VRhSn (F$\bar{4}$3m)
functional: DFT-r2SCAN
calculated band-gap energy: 0.63 eV

LaYSe$_3$ (Pnma), at 600 K
functional: r2SCAN+rVV10
cubic anharmonicity of the forces at classical thermal amplitudes as a percentage of the harmonic term: 23
percentage contribution of four-phonon processes to the scattering of heat-carrying phonons: 11
percent of lattice heat conduction due to interband phonon tunneling: 23

Sc$_4$RuZnGa$_2$ (R$\bar{3}$m)
functional: DFT-r2SCAN
DOS at E$_F$: 0.44 per eV per atom

α-B2O3 (P3121)
functional: DFT-r2SCAN
bulk elastic modulus: 52 GPa
experiment: B2O3 (Cmc21): bulk modulus 169 GPa (powder, synchrotron X-ray diffraction in a diamond anvil cell)